Simulation summary

hybrid DFT (HSE06) gives TaVC₂ (P4mm) a calculated band gap E_g of 0.0 eV. DFT (r2SCAN) predicts that Sr16PtTe15O64 (P2) has a calculated band gap E_g of 0.6 eV. TM gives Au₂Ni (Cmcm) a calculated band gap E_g of 0.0 eV. hybrid DFT (HSE06) predicts that RbLiHgBr4 (P21/m) has a calculated band gap E_g of 3.3 eV. vdW-DF3-opt1 predicts that GaCoMoC (P3̄m1) has a calculated band gap E_g of 0.0 eV. r2SCAN+SOC predicts that PtGe (R-3m) has a calculated band gap E_g of 0.0 eV. In experiments on PtGe (Pnma), the band gap is 0 eV (a metal, no gap). r2SCAN+U predicts that TlMnPuCl6 (P-31c) has a calculated band gap E_g of 2.0 eV. hybrid DFT (HSE06) gives ZrBi₂CaO₆ (R3) a calculated band gap E_g of 4.3 eV. GW (G₀W₀@r2SCAN) gives Al₂Ag₂SeS₃ (C2) a calculated band gap E_g of 3.2 eV. r2SCAN+rVV10 gives C22H30N4O6 (P-1) a calculated band gap E_g of 2.1 eV. DFT (r2SCAN) gives ZnNi₄N (C2/c) a calculated band gap E_g of 0.0 eV. DFT (PBEsol) gives Cu₆PtPdMg₄ (R3̄m) (1 + 1 superlattice) a calculated band gap E_g of 0.0 eV.